Simulation summary

* O₆RhRuSn (P4₂nm, No. 102): DFT-r2SCAN plasma energy 0.77 eV, square root of the mean-square Fermi velocity 1.07 ×10⁵ m/s, λ × ρ_0 93.3 ×10⁻¹⁶ Ω m², ħω_p,min 0.72 eV, maximum Drude plasma frequency 0.87 eV, product of resistivity and electron mean free path along the most favourable axis 77.5 ×10⁻¹⁶ Ω m²
* CsAgSe (Cmcm): r2SCAN+rVV10 energy above hull (E_hull) 7 meV atom⁻¹, cohesive energy of the solid 3.01 eV atom⁻¹, ρ_calc 4.60 g/cc
* orthorhombic ruthenium sesquisilicide: DFT-r2SCAN mean atomic volume 13.7 Å^3/atom [measured: volume 13.45 Å³/atom (diffraction)]
* InSbSe (Pm, No. 6): r2SCAN+rVV10 and r2SCAN single-crystal elastic constant C44 8.3 GPa, single-crystal elastic constant C55 4.5 GPa, single-crystal elastic constant C66 16.7 GPa, single-crystal elastic constant C15 2.1 GPa, single-crystal elastic constant C25 -2.9 GPa, single-crystal elastic constant C35 -0.6 GPa
* CuAlSe₂(110)/Ge(110) junction: r2SCAN+rVV10 interfacial separation energy per unit area 1.52 J/m2, min. cross-interface atomic distance 2.31 Å, interfacial dipole -0.02 eV
* SrIn4AgPd2 (Immm): PET-OMat-S (machine-learned potential) softest optical mode frequency at q = 0 (negative if unstable) 39.09 cm⁻¹
* GePbSn₈ (P4/m, No. 83): HSEsol largest normal-mode wavenumber at the simulation cell's Brillouin-zone center 111.4 cm⁻¹
* ErRh₂Si₃ (P6/mmm, No. 191): DFT-PBEsol ρ_calc 8.22 g/cc, density of states at the Fermi level 0.46 per eV per atom
* ordered W₀.₅Mo₀.₅Te₁.₅Se₀.₅ (P6̄m2, No. 187): r2SCAN+rVV10 energy above hull (E_hull) 34 meV atom⁻¹, cohesive energy of the solid 4.40 eV atom⁻¹, ρ_calc 8.44 g/cc, formation energy per atom including spin-orbit coupling -0.283 eV atom⁻¹
* SnSe2 (I-42d), at 600 K: r2SCAN+rVV10 phonon thermal conductivity (κ_ph) 0.65 W m-1 K-1, lattice contribution to thermal conductivity in the isotopically pure limit 0.65 W m-1 K-1, lattice thermal conductivity at a grain size of 100 nm 0.58 W m-1 K-1, lattice thermal diffusivity 0.49 mm²/s, heat capacity at constant volume (C_v) 1.34 MJ/(m³ K), heat-capacity-weighted relative anharmonic linewidth (% of phonon frequency) 4.5
* GaGeRu₂ (P4/mmm, No. 123): PET-OMat-S (machine-learned potential) mean atomic volume 13.9 Å^3/atom
* Sc₄Se₃Sn (I4/mmm, No. 139): DFT-r2SCAN (remark: metallic, and in good metals electrons carry most of the heat) bulk/shear modulus ratio 1.62, longitudinal elastic wave velocity (v_l) 5.32 km s⁻¹, shear wave velocity 3.10 km s⁻¹, mean sound speed 3.44 km s⁻¹, Debye temperature T_D 367 K, κ_min 0.82 W m-1 K-1
* ordered PbS₀.₄Se₀.₂Te₀.₄ (I4mm, No. 107), at 4 GPa: GW (G0W0 from HSE06) calculated electronic band gap 0.43 eV
* Mn₄NbTi₅ (P4/mmm, No. 123): DFT-r2SCAN E_f -0.08 eV atom⁻¹
* MgZn3Te4 (P-43m): HISS mean atomic volume 29.7 Å^3/atom
* B₆P (boron subphosphide) (R3̄m, No. 166), (011̄2) slab, top layer B, then 2 B, from the bulk band edges: DFT-r2SCAN surface IP 6.22 eV
* Ba₂CaFeO₆ (Fm3̄m, No. 225): r2SCAN+U Ba root mean square displacement (1D RMSD) at 0 K 0.038 Å, Ca root mean square displacement (1D RMSD) at 0 K 0.043 Å, Fe root mean square displacement (1D RMSD) at 0 K 0.037 Å, O root mean square displacement (1D RMSD) at 0 K 0.062 Å
* AlCuZn₂ (I4/mmm, No. 139), neutral antisite Cu on the Al sublattice, 36-site supercell, all Δμ = 0 relative to the elemental phases: DFT-r2SCAN E_f -0.26 eV
* NbO₈V₃ (Cm, No. 8): r2SCAN+U phonon cutoff frequency 934 cm⁻¹, highest LO phonon frequency at Γ 931 cm⁻¹, DOS-weighted average phonon frequency ω_av 392 cm⁻¹, Debye temperature from the mean lattice vibrational frequency 752 K, largest phonon DOS gap 67 cm⁻¹, energy of zero-point lattice vibrations 72.9 meV atom⁻¹
* SrLaMg4Pt2 (Amm2): DFT-r2SCAN shear modulus 26.5 GPa, modulus of elasticity 68.3 GPa, Poisson's ratio 0.29, ρ_calc 6.19 g/cc, bulk modulus under hydrostatic loading 53.3 GPa, Ranganathan–Ostoja-Starzewski anisotropy index 0.54
* HTaTe₂ (R3m, No. 160): r2SCAN+rVV10 shifted to the HSE06 gap calculated excess of the optical onset over the energy gap 0.48 eV, E_onset (direct absorption, α = 10/μm) 2.48 eV, direct contribution to the absorption coefficient at 589 nm 0.00 per μm, ideal solar cell efficiency η (thickness L = 0.5 μm, direct absorption) 12.0 %
* Sn(110)/Rb₂P₃(111) junction: r2SCAN+rVV10 (remark: this method failed a lab check: work of separation) work of separation (WoS) 0.461 J/m2
* ordered SnSe₀.₂₅Te₀.₇₅ (P4/mmm, No. 123), same cell size and shape as Pb₄SeTe₃: N12-SX calculated min. direct gap 0.153 eV
* CrF₆NaRb₂ (Fm3̄m, No. 225): r2SCAN+U V_zz(Rb) 0.00 ×10²¹ V/m², V_zz(Na) 0.00 ×10²¹ V/m², V_zz(Cr) 0.00 ×10²¹ V/m², V_zz(F) 7.93 ×10²¹ V/m², η of the EFG at F 0.00